When Ag2 As2 Ga1 O10 V1 in Pna2$_{1}$ is calculated with r2SCAN+rVV10, the net magnetic moment is 0.0 μB per atom.
In experiments on NiTi (high-temperature phase, Pm-3m) at ambient pressure, the density is 6.45 g/cm³ (Nitinol, near-equiatomic). In experiments on NiTi (Pm-3m) at ambient pressure, a = 3.015 Å. We ran DFT-r2SCAN on B2 NiTi in Pm-3m (at 8 GPa) and found that its lattice constant a is 2.947 Å, its density is 6.911 g/cm³, its mean distance to the nearest neighbour is 2.552 Å, its shortest distance from Ti to its first shell of neighbours is 2.552 Å, its longest distance from Ti to its first shell of neighbours is 2.552 Å and its change in volume is -4.140 %.
When melt-quenched amorphous B$_{52}$C$_{48}$ (at.%, 2.981 g/cc) is calculated with r2SCAN+rVV10 (remark: a learned potential made the glass), the Young's modulus is 529.598 GPa, the mean coordination is 4.650, the mean bond length is 1.634 Å, the formation energy is 0.451 eV/atom and the pressure is 24.699 GPa.
We ran DFT-r2SCAN on a neutral Ge vacancy (VGe) in scandium monogermanide in Cmcm (under germanium-rich conditions) and found that its unrelaxed formation energy is 2.52 eV.
We ran DFT-HSE06 on ordered Hg$_{0.25}$Zn$_{0.75}$S in Cm and found that its lattice constant a is 14.53 Å, its lattice constant b is 3.908 Å, its lattice constant c is 6.797 Å, its density is 5.098 g/cm³, its mean distance to the nearest neighbour is 2.374 Å and its β of the conventional cell is 117.6 °.
When double perovskite Ba$_{2}$ZnUO$_{6}$ is calculated with HSEsol, the calculated band gap is 3.7 eV.
We ran r2SCAN+rVV10 shifted to the HSE06 gap on Br1 Cs1 N1 in P-3m1 and found that its onset of direct absorption at 1 per μm is 5.49 eV, its calculated onset above band gap is 0.14 eV, its onset of direct absorption at 10 per μm is 5.53 eV, its direct absorption at 589 nm is 0.00 per μm and its efficiency of an ideal solar cell 0.5 μm thick by direct absorption is 0.0 %.
We ran DFT-r2SCAN on Al3 Co1 Y3 in Imm2 and found that its volume is 22 Å³ per atom.
When Cu2 Ge1 Mg1 Te4 in I-42m is calculated with HSE06 with spin-orbit coupling where it matters, at 300 K, the density-of-states mass of the holes in HSE06 is 0.60 mₑ.
When Cu2 Na2 S3 in C2/m is calculated with DFT-r2SCAN, the states at the Fermi level per eV per atom of its element (Cu 3d) is 0.81 and the states at the Fermi level per eV per atom of its element (S 3p) is 0.77.
When NaAg3ZrSe4 in P-43m (+2% biaxial strain in the (111) plane) is calculated with DFT-r2SCAN, the calculated band gap is 1.5 eV.
When Ca7 Ir1 Zn1 Zr1 in P4/nmm is calculated with DFT-r2SCAN, the width of the hyperbolic range of photon energy is 0.00 eV, the chroma C* is 12, the lightness L* is 77, the redness a* is 6, the yellowness b* is 10 and the least plasma energy over polarisations is 2.22 eV.